Calculated properties

Formula & Symmetry & System & Method & Remark & Result & experiment \\
\hline
orthorhombic Ir$_3$TiZr$_2$ & Imma & - & r2SCAN & - & energy above the ground-state hull 75 meV per atom; atomisation energy per atom 7.16 eV per atom; D(E$_F$) 0.43 per eV per atom; band value of the electronic specific heat coefficient 6.06 mJ/(mol K²); volumetric mass density 13.43 g/cm^3; formation enthalpy with spin-orbit coupling -0.914 eV per atom & - \\
orthorhombic RhCaGe$_3$ & Cmmm & - & r2SCAN & - & energy above the ground-state hull 73 meV per atom; atomisation energy per atom 4.36 eV per atom; D(E$_F$) 0.40 per eV per atom; band value of the electronic specific heat coefficient 4.70 mJ/(mol K²); volumetric mass density 6.01 g/cm^3 & - \\
L12 YPd3 & Pm-3m & - & r2SCAN & - & energy above the ground-state hull 0.0 meV per atom; atomisation energy per atom 4.99 eV per atom; D(E$_F$) 0.31 per eV per atom; band value of the electronic specific heat coefficient 2.92 mJ/(mol K²); volumetric mass density 9.87 g/cm^3 & Sommerfeld coefficient 3.48 mJ/(mol K²) (polycrystal, low-temperature specific heat) \\
rhombohedral Ir$_3$LaBa$_2$O$_{12}$ & R$\bar{3}$m & - & r2SCAN & - & energy above the ground-state hull 42 meV per atom; atomisation energy per atom 5.29 eV per atom; D(E$_F$) 0.16 per eV per atom; band value of the electronic specific heat coefficient 6.8 mJ/(mol K²); volumetric mass density 7.84 g/cm^3; formation enthalpy with spin-orbit coupling -1.780 eV per atom & - \\
tetragonal Sn$_4$PtNi$_3$Sr$_2$ & P$\bar{4}$m2 & - & r2SCAN & - & energy above the ground-state hull 42 meV per atom; atomisation energy per atom 4.13 eV per atom; D(E$_F$) 0.52 per eV per atom; band value of the electronic specific heat coefficient 12.1 mJ/(mol K²); volumetric mass density 7.96 g/cm^3; formation enthalpy with spin-orbit coupling -0.497 eV per atom & - \\
monoclinic Ti$_8$Ca$_3$S$_{16}$ & C2/m & - & r2SCAN & - & energy above the ground-state hull 40 meV per atom; atomisation energy per atom 5.13 eV per atom; D(E$_F$) 0.41 per eV per atom; band value of the electronic specific heat coefficient 25.9 mJ/(mol K²); volumetric mass density 2.96 g/cm^3 & - \\
monoclinic AuBaN & C2/m & - & r2SCAN+rVV10 & - & energy above the ground-state hull 77 meV per atom; atomisation energy per atom 4.30 eV per atom; D(E$_F$) 0.14 per eV per atom; band value of the electronic specific heat coefficient 0.96 mJ/(mol K²); volumetric mass density 8.10 g/cm^3; formation enthalpy with spin-orbit coupling -0.681 eV per atom & - \\
PdCuAsO & P4/nmm & - & r2SCAN & - & energy above the ground-state hull 310 meV per atom; atomisation energy per atom 3.77 eV per atom; D(E$_F$) 0.55 per eV per atom; band value of the electronic specific heat coefficient 5.20 mJ/(mol K²); volumetric mass density 6.52 g/cm^3 & - \\
tetragonal InAg$_2$Sr$_2$ & P4/mbm & - & r2SCAN & - & energy above the ground-state hull 53 meV per atom; atomisation energy per atom 2.69 eV per atom; D(E$_F$) 0.55 per eV per atom; band value of the electronic specific heat coefficient 6.50 mJ/(mol K²); volumetric mass density 5.83 g/cm^3 & - \\
perovskite FeYO$_3$ & - & - & r2SCAN+U & - & vibrational contribution to the entropy at 50 K 4.5 J/(mol K); vibrational contribution to the entropy at 100 K 20.0 J/(mol K); vibrational contribution to the entropy at 200 K 60.0 J/(mol K); vibrational contribution to the entropy at 298 K 95.5 J/(mol K); vibrational contribution to the entropy at 600 K 172.0 J/(mol K); vibrational contribution to the entropy at 1000 K 233.5 J/(mol K) & - \\
orthorhombic In$_{11}$Pd$_6$Y$_5$ & Cmmm & - & r2SCAN & - & energy above the ground-state hull 37 meV per atom; atomisation energy per atom 3.97 eV per atom; D(E$_F$) 0.34 per eV per atom; band value of the electronic specific heat coefficient 17.6 mJ/(mol K²); volumetric mass density 8.04 g/cm^3 & - \\
NbNiAs2 & Pnma & - & PBEsol+DMFT at 600 K with a fixed double counting & - & magnetic-ion share of the DMFT DOS at the gap edge where that share is smaller (0 if gapless or if a wide band sets the gap) 0.00 %; electronic heat capacity coefficient by DMFT 4.04 mJ/(mol K²) & - \\
orthorhombic Ga$_3$Co$_4$V & Cmcm & at 10 GPa & PBEsol+DMFT & - & Sommerfeld constant 36.784 mJ/(mol K²) & - \\
tetragonal TlSe & I4/mmm & - & r2SCAN, harmonic & - & edge wavenumber ratio ν$_{high}$/ν$_{low}$ for the first gap in the r2SCAN lattice vibration spectrum (1 in the absence of a gap) 1; zero-point energy (ZPE) calculated with r2SCAN 14.2 meV per atom; vibrational contribution to the entropy at 298 K using the r²SCAN functional 105.8 J/(mol K) & TlSe (I4/mcm): standard entropy 102.6 J/(mol K) (298 K) \\
TiRuAl4 & Cmmm & - & PBEsol+DMFT & - & Sommerfeld constant 6.282 mJ/(mol K²) & - \\
Y2RhPd3Ge4 & P-4m2 & - & r2SCAN & - & energy above the ground-state hull 46 meV per atom; atomisation energy per atom 4.97 eV per atom; D(E$_F$) 0.52 per eV per atom; band value of the electronic specific heat coefficient 12.3 mJ/(mol K²); volumetric mass density 8.21 g/cm^3 & - \\
ZrMnGe & P-62m & - & r2SCAN, quasi-harmonic to first order, at constant pressure, with the electrons' part, if any & - & heat capacity at constant pressure at 300 K (r2SCAN) 71.7 J/(mol K) & - \\
amorphous SiAlON (27.7 at.% Si, 9.2 at.% Al, 50.4 at.% O and 12.6 at.% N) & - & - & r2SCAN+rVV10 & a learned potential made the glass & S$_{vib}$(300 K) 1.56 k_B per atom; zero-point energy 103 meV per atom & - \\
C16 Zr2Ni & I4/mcm & - & r2SCAN with the coupling to phonons & - & r2SCAN Sommerfeld coefficient 12.89 mJ/(mol K²) & Sommerfeld coefficient 18 mJ/(mol K²) (at a low temperature, by calorimetry) \\
amorphous IGZO (Zn:Ga:In = 71:15:14) & - & - & r2SCAN+rVV10 & a learned potential made the glass & S$_{vib}$(300 K) 2.77 k_B per atom; zero-point energy 59.8 meV per atom & - \\
tetragonal Mg$_4$Ca$_3$ & I4/mmm & - & r2SCAN & - & energy above the ground-state hull 67 meV per atom; atomisation energy per atom 1.92 eV per atom; D(E$_F$) 0.53 per eV per atom; band value of the electronic specific heat coefficient 8.75 mJ/(mol K²); volumetric mass density 1.71 g/cm^3 & - \\
rhombohedral Ir$_7$La$_3$Ge$_2$ & R$\bar{3}$m & - & r2SCAN & - & energy above the ground-state hull 44 meV per atom; atomisation energy per atom 6.52 eV per atom; D(E$_F$) 0.67 per eV per atom; band value of the electronic specific heat coefficient 19.0 mJ/(mol K²); volumetric mass density 14.34 g/cm^3; formation enthalpy with spin-orbit coupling -0.723 eV per atom & - \\
trigonal InSiS$_3$ & P$\bar{3}$1m & - & r2SCAN+rVV10, quasi-harmonic to first order, at constant pressure, with the electrons' part, if any & - & heat capacity at constant pressure at 300 K (r2SCAN) 108.5 J/(mol K) & - \\
monoclinic VNa$_2$S$_2$F & C2/m & at 8 GPa & PBEsol+DMFT & - & Sommerfeld constant 5.718 mJ/(mol K²) & - \\